According to DFT-PBEsol, 9R lithium has a ρ_ph(300 K) in the ab plane of 10.44 uOhm cm, a phonon contribution to the c-axis resistivity at 300 K of 9.623 uOhm cm, an electron-phonon coupling parameter of 0.378 and an electron mean free path λ (300 K) of 10.25 nm. Experiment gives Li (Im-3m) a resistivity of 8.55 μΩ cm (DC) and a resistivity of 9.35 μΩ cm (298 K, conductivity). Experiment gives Li (phase not stated) an electron–phonon coupling constant of 0.45 (point-contact (transport-like) lambda, free-electron model, point-contact spectroscopy).
According to DFT-PBEsol, B1 zirconium nitride ((001) biaxial strain, ε = +3.6%) has a ρ_ph(300 K) in the ab plane of 18.76 uOhm cm, a phonon contribution to the c-axis resistivity at 300 K of 11.76 uOhm cm, an electron-phonon coupling parameter of 0.873 and an electron mean free path λ (300 K) of 4.557 nm. Measurements on unstrained ZrN (Fm-3m) find an electron–phonon coupling constant of 0.67. Measurements on unstrained ZrN (cubic, Fm-3m) find a resistivity of 21.1 μΩ cm. Measurements on unstrained ZrN (fcc, Fm-3m) find a resistivity of 21 μΩ cm.
At the DFT (r2SCAN) level, Cu (copper) ((001) biaxial strain, ε = -2.25%) shows a ρ_ph(300 K) in the ab plane of 1.656 uOhm cm, a phonon contribution to the c-axis resistivity at 300 K of 1.644 uOhm cm, an electron-phonon coupling parameter of 0.123 and an electron mean free path λ (300 K) of 40.76 nm. Measurements on unstrained Cu (Fm-3m) find a resistivity of 1.67 μΩ cm (293 K, bulk) and an electron–phonon coupling constant of 0.08 (femtosecond pump-probe reflectivity). Measurements on unstrained Cu (fcc, Fm-3m) find a resistivity of 1.7 μΩ cm (298 K).
At the DFT-PBEsol level, body-centered tetragonal indium ((001) biaxial strain, ε = +0.5%) shows a ρ_ph(300 K) in the ab plane of 7.845 uOhm cm, a phonon contribution to the c-axis resistivity at 300 K of 8.325 uOhm cm, an electron-phonon coupling parameter of 0.954 and an electron mean free path λ (300 K) of 9.130 nm. Experiment gives unstrained In (I4/mmm) a resistivity of 8.33 μΩ cm (in the basal plane, 298 K). Experiment gives unstrained In (fct, I4/mmm) an electron–phonon coupling constant of 0.834 (tunnelling spectroscopy). Experiment gives unstrained In (tetragonal, I4/mmm) a resistivity of 8 μΩ cm (single crystal, along c, 298 K).
At the DFT (r2SCAN) level, rock-salt yttrium arsenide ((001) biaxial strain, ε = -1.5%) (remark: doubtful) shows a ρ_ph(300 K) in the ab plane of 27.57 uOhm cm, a phonon contribution to the c-axis resistivity at 300 K of 31.33 uOhm cm, an electron-phonon coupling parameter of 0.088 and an electron mean free path λ (300 K) of 33.22 nm.
At the DFT (r2SCAN) level, TiP (titanium phosphide) in P63/mmc shows a ρ_ph(300 K) in the ab plane of 34.95 uOhm cm, a phonon contribution to the c-axis resistivity at 300 K of 18.93 uOhm cm and an electron mean free path λ (300 K) of 4.508 nm.
At the DFT-PBEsol level, CoNiSi2 in P4/mmm shows a ρ_ph(300 K) in the ab plane of 34.78 uOhm cm, a phonon contribution to the c-axis resistivity at 300 K of 34.00 uOhm cm, an electron-phonon coupling parameter of 0.935 and an electron mean free path λ (300 K) of 3.542 nm.
At the DFT (r2SCAN) level, rock-salt SnAs in Fm-3m (-1% uniaxial strain along [001]) shows a ρ_ph(300 K) in the ab plane of 9.421 uOhm cm, a phonon contribution to the c-axis resistivity at 300 K of 8.248 uOhm cm, an electron-phonon coupling parameter of 0.534 and an electron mean free path λ (300 K) of 10.77 nm. When unstrained SnAs (Fm-3m) is measured, the resistivity is 50 μΩ cm (298 K) and the electron–phonon coupling constant is 0.62 (by McMillan's formula, from transport and heat capacity measurements).
According to DFT (r2SCAN), fluorite-type lanthanum dihydride in Fm-3m ((001) biaxial strain, ε = -0.5%) has a ρ_ph(300 K) in the ab plane of 21.22 uOhm cm, a phonon contribution to the c-axis resistivity at 300 K of 21.88 uOhm cm, an electron-phonon coupling parameter of 0.259 and an electron mean free path λ (300 K) of 8.174 nm. When unstrained LaH2 (Fm-3m) is measured, the resistivity is 30 μΩ cm (295 K).
According to DFT-PBEsol, B2 MgLa in Pm-3m (-1% [001] uniaxial strain) has a ρ_ph(300 K) in the ab plane of 40.89 uOhm cm, a phonon contribution to the c-axis resistivity at 300 K of 41.33 uOhm cm, an electron-phonon coupling parameter of 0.516 and an electron mean free path λ (300 K) of 3.761 nm.
At the DFT-PBEsol level, δ1-molybdenum mononitride shows a ρ_ph(300 K) in the ab plane of 19.72 uOhm cm, a phonon contribution to the c-axis resistivity at 300 K of 15.27 uOhm cm, an electron-phonon coupling parameter of 1.072 and an electron mean free path λ (300 K) of 3.241 nm.
According to DFT-PBEsol, the Hf-Au compound Hf2Au in I4/mmm (under biaxial strain of +2.4% in the (001) plane, other dimensions fixed) has a ρ_ph(300 K) in the ab plane of 36.63 uOhm cm, a phonon contribution to the c-axis resistivity at 300 K of 42.31 uOhm cm, an electron-phonon coupling parameter of 0.416 and an electron mean free path λ (300 K) of 6.727 nm.